Computed values

formula & space group & functional & mean linear thermal expansivity at 300 K [×10⁻⁶ K⁻¹] & Grüneisen constant γ at 300 K & heat capacity at 300 K under constant pressure [J/(mol K)] & S at 298.15 K [J/(mol K)] & lab value \\
\hline
Sc4As3P & Pm-3m & PET-OMAD-S (machine-learned potential) & 9.649 & 1.354 & 186.08 & 227.20 & - \\
AlGaSb2 & #115 & PET-OMAD-S (machine-learned potential) & 5.410 & 0.592 & 93.44 & 143.68 & - \\
K4TeSe & P4/mmm & PET-OMAD-S (machine-learned potential) & 31.07 & 1.398 & 152.70 & 280.38 & - \\
ZrScNi4Si4 & #65 & PET-OMAD-S (machine-learned potential) & 10.41 & 1.826 & 221.3 & 246.0 & - \\
rhombohedral Sb & - & PBEsol & 10.88 & 1.014 & 24.80 & 46.11 & linear thermal expansion coefficient = 11 10⁻⁶/K (298 K, approximate), Grüneisen parameter = 0.86, heat capacity = 25 J/(mol K) (mean value from 0 C), standard entropy = 45.7 J/(mol K) (298.15 K, evaluated compilation) \\
LaPb3 & #221 & PBEsol & 17.48 & 2.017 & 103.68 & 216.16 & linear thermal expansion coefficient = 17.7 10⁻⁶/K (298 K, thermal expansion measured between 77 and 900 K) \\
delafossite CuAlO2 & #166 & PBEsol & 6.351 & 1.117 & 71.40 & 65.64 & linear thermal expansion coefficient = 11.2 10⁻⁶/K (delafossite, along a, 298 to 1273 K), standard entropy = 67 J/(mol K) (298 K) \\
D022 VAl3 & - & PBEsol & 10.01 & 1.539 & 87.64 & 83.28 & - \\